Computed values

According to HSE06+D3, BePo (beryllium polonide) [F-43m] has a calculated bandgap of 2.07 eV.
According to r2SCAN meta-GGA, Sr2AgCuSe2F2 [P-4m2] has a CBM effective mass of 0.31 m_0.
In the lab, Y3Al5O12 (Ia-3d) shows a band gap of 8.0 eV. According to G0W0 with spin-orbit coupling, YAG (Y3Al5O12) [Ia-3d] has a calculated bandgap of 7.41 eV.
At the HSE06+D3(BJ) level, TiTe3 (titanium tritelluride) [P21/m] (at 2 GPa) shows a lowest Γ-point phonon frequency excluding acoustic modes (imaginary reported as negative) of 43.63 1/cm.
According to r2SCAN meta-GGA, TiN on InAs(110) has an interfacial energy of 1.85 J m-2.
According to r2SCAN with spin–orbit coupling, electrons in Ba2TiOF6 [Cc] (remark: The electrons are so heavy that they may hop rather than move in bands, which the calculation assumes) has a largest ratio of power factor to scattering time at 300 K of 4.6 ×10¹⁰ W/(m K² s), a largest ratio of power factor to scattering time at 600 K of 12 ×10¹⁰ W/(m K² s) and a largest ratio of power factor to scattering time at 900 K of 19 ×10¹⁰ W/(m K² s).
At the TM level, Ir2AlGa [Fm-3m] shows an atomic volume of 13.5 Å³ per atom.
At the Meep, on r2SCAN level, Nb3B3C [Cmcm] shows a WGP ER (λ = 365 nm) of 28.4 dB and a pass-axis transmittance of the wire grid at 365 nm of 66 %.
According to DFT-LDA, Al2TeSe4 [I4/m] (-3% uniaxial strain along [110]) has an atomic volume of 24.1 Å³ per atom.
According to r2SCAN meta-GGA, pyrochlore cadmium pyrotantalate has a high-frequency edge of the phonon DOS of 927 1/cm, a phonon band center of 316 1/cm, a Debye temperature θ_D from the average phonon frequency of 606 K, a maximum phonon gap of 76 1/cm, a vibrational zero-point energy of 58.7 meV atom⁻¹ and a heat capacity per unit mass at constant volume and 298 K of 0.314 kJ/(kg K).
At the r2SCAN with spin–orbit coupling level, Ca3PdP2 [Pnma] shows a spin-orbit-induced spin splitting in the valence band of 0.00 meV, a linear spin-splitting coefficient for holes of 0.00 eV Å, a spin-orbit-induced spin splitting in the conduction band of 0.00 meV and a spin-splitting coefficient α for conduction electrons of 0.00 eV Å.
At the r2SCAN meta-GGA level, a dilute Sb solute in Co2FeSi [Fm-3m] (remark: it replaces Si; with a chemical potential of -1.23 eV for the replaced atom) shows a solution enthalpy referenced to the pure solute element of 1.23 eV.
At the r2SCAN meta-GGA level, LaCoSb2 [I4/mmm] shows a magnetic moment per atom of 0.00 μB/atom.
At the r2SCAN meta-GGA level, Rh8Ir [I4/mmm] shows a calculated bandgap of 0.00 eV.
According to HSE06+D3, C6H4BClF3PO2 [C2/c] has a calculated bandgap of 4.32 eV.
According to r2SCAN+rVV10, Cs3AlP2 [P21/c] has a ⟨q_Bader⟩(Cs) of 0.71 e, a ⟨q_Bader⟩(Al) of 1.96 e and a ⟨q_Bader⟩(P) of -2.05 e.
At the HSE06 hybrid DFT level, Au2In7Sn [P1] shows a ΔE_f of -0.12 eV per atom.
At the r2SCAN+rVV10 level, a barium antimonate (10-12)/Ge2ON2 (110) junction shows a work of interfacial separation of 1.95 J m-2, a d_min (film–substrate) of 1.77 Å and an interface dipole potential step ΔV of 0.28 eV.
According to r2SCAN+SOC, CsAuC2 [P42/mmc] has a calculated min. direct gap of 1.849 eV.
At the HSE06 hybrid DFT level, CsCd(CO3)2 [C2/c] shows a calculated spin-resolved band gap (one channel) of 6.28 eV.
According to PBEsol+DMFT, Hf3Zr3PtPd [R3] has a largest persistent d-electron local moment in the paramagnet of 0.020 Bohr magnetons, a highest instantaneous on-site magnetic moment of the d electrons of 0.847 Bohr magnetons and a mass enhancement factor of 1.002.
According to r2SCAN meta-GGA, Ba2PtAu3Ga4 [P-4m2] has a Ba 5d projected DOS at the Fermi level (states/eV per Ba atom) of 0.57, a Pt 5d projected DOS at the Fermi level (states/eV per Pt atom) of 0.27, an Au 5d projected DOS at the Fermi level (states/eV per Au atom) of 0.11, a Ga 4s projected DOS at the Fermi level (states/eV per Ga atom) of 0.066 and a Ga 4p projected DOS at the Fermi level (states/eV per Ga atom) of 0.66.
At the r2SCAN+rVV10 level, TlPt2S3 [R-3m] shows an electron density-of-states effective mass of 1.2 m_0, a N_c at 300 K of 3.1e+19 cm⁻³, a ΔE to next CB of 0.14 eV, a hole effective mass of 0.77 m_0, a density of states effective mass of holes of 1.6 m_0 and a N_V (300 K) of 5.2e+19 cm⁻³.
At the DFT (PBEsol) level, AgTl3P2Se2 [P-4m2] (remark: without LO-TO splitting) shows a top zone-centre optical mode of 279 1/cm.